DFT results

With r2SCAN meta-GGA, we obtain for Rb$_2$SrMgH$_6$ (Fm$\bar{3}$m) a distance to the next valence band of 0.00 eV. Measurements on CrN (B1, Fm-3m) find a density of 6.1 g/cm³ (X-ray density). Measurements on CrN (Fm-3m) find a Young's modulus of 400 GPa (298 K) and a Poisson's ratio of 0.22 (film). Measurements on CrN (Pnma) find a bulk modulus of 262 GPa (powder, 295 K, synchrotron XRD in a diamond-anvil cell). Calculations on CrN (F-43m) with r2SCAN meta-GGA yield a shear modulus of 96.5 GPa, a Young's modulus of 253 GPa, a Poisson ratio of 0.31, a density of 5.18 g/cm³, a hydrostatic bulk modulus of 222 GPa and a universal anisotropy index of 0.27.